Simulation summary

Zn4Rh5Ta (space group #123) was studied in r2SCAN, where its bulk elastic modulus equals 194 GPa.

Ca2C (space group #225) was studied in optB86b-vdW, where its bulk elastic modulus equals 58 GPa.

Rh4Sr3Si4 (space group #217) was studied in r2SCAN, where its bulk elastic modulus equals 110 GPa.

PtNb3Ta4 (space group #123) was studied in r2SCAN, where its bulk elastic modulus equals 210 GPa.

Within r2SCAN, Zn2Ni3Ge (space group #164) is found to have a bulk elastic modulus of 173 GPa.

Measurements on RbCoF3 (Pm-3m) find a bulk modulus of 80 GPa (from the measured elastic constants of Rousseau et al. 1974). rubidium cobalt fluoride (space group #63) was studied in r2SCAN+U, where its bulk elastic modulus equals 65 GPa.

FeTeSe (space group Pmn21) was studied in r2SCAN, where its bulk elastic modulus equals 53 GPa.

WNbTa2C4 (space group #99) was studied in PBEsol, where its bulk elastic modulus equals 349 GPa.

LiYW2O8 (space group P2/c) was studied in r2SCAN, where its bulk elastic modulus equals 92 GPa.

Within r2SCAN+rVV10, PtY4Te3 (space group #65) is found to have a bulk elastic modulus of 62 GPa.

P2Se (space group #11) was studied in r2SCAN+rVV10, where its bulk elastic modulus equals 32 GPa.

Within r2SCAN, Zn4Pt3RhLa2 (space group #115) is found to have a bulk elastic modulus of 117 GPa.

Within r2SCAN, Er5Ni2Te2 (space group Cmcm) is found to have a bulk elastic modulus of 64 GPa.

Within r2SCAN, LaNiBN (space group P4/nmm) is found to have a bulk elastic modulus of 158 GPa.

Within r2SCAN, Cu3LaSr2O7 (space group #47) is found to have a bulk elastic modulus of 133 GPa.

When As2O5 (P212121) is measured, the bulk modulus is 78.1 GPa. As2O5 (space group C2/c) was studied in r2SCAN+rVV10, where its bulk elastic modulus equals 58 GPa.

CaZrTeO6 (space group P312) was studied in r2SCAN, where its bulk elastic modulus equals 103 GPa.

Measurements on CuInS2 (chalcopyrite, I-42d) find a bulk modulus of 71.1 GPa. copper indium sulfide (space group #160) was studied in r2SCAN, where its bulk elastic modulus equals 68 GPa.

warwickite-type MgGaO4B was studied in r2SCAN, where its bulk elastic modulus equals 164 GPa.

CuBiSrSe3 (space group #11) was studied in r2SCAN+rVV10, where its bulk elastic modulus equals 49 GPa.

Experimentally, CuGaTe2 (I-42d) has a bulk modulus of 44 GPa (chalcopyrite). chalcopyrite copper gallium telluride was studied in optB86b-vdW, where its bulk elastic modulus equals 51 GPa.

Within HSE06, AlAg4 (space group #65) is found to have a bulk elastic modulus of 76 GPa.

Within PET-OMat-S (machine-learned potential), NbTaHf2C4 (space group #139) is found to have a bulk elastic modulus of 264 GPa.

MoHf2C3 (space group P3m1) was studied in HSE06, where its bulk elastic modulus equals 191 GPa.

Within r2SCAN, Mn5Si (space group #38) is found to have a bulk elastic modulus of 94 GPa.

V3NbC4 (space group #221) was studied in PET-OMAD-S (machine-learned potential), where its bulk elastic modulus equals 298 GPa.

Within r2SCAN, AlNi2Gd2 (space group #71) is found to have a bulk elastic modulus of 91 GPa.

Within r2SCAN+rVV10, Y2ScZrSb4 (space group P2/m) is found to have a bulk elastic modulus of 76 GPa.

Within HSE06, Cu4NiRu (space group #123) is found to have a bulk elastic modulus of 172 GPa.

ZnMgSbN3 (space group #8) ((1,1) superlattice) was studied in PET-OMat-S (machine-learned potential), where its bulk elastic modulus equals 117 GPa.

Within r2SCAN+rVV10, Hg2Ag2Sr3P4 (space group #164) is found to have a bulk elastic modulus of 63 GPa.

In5Sc3 (space group #65) was studied in r2SCAN, where its bulk elastic modulus equals 70 GPa.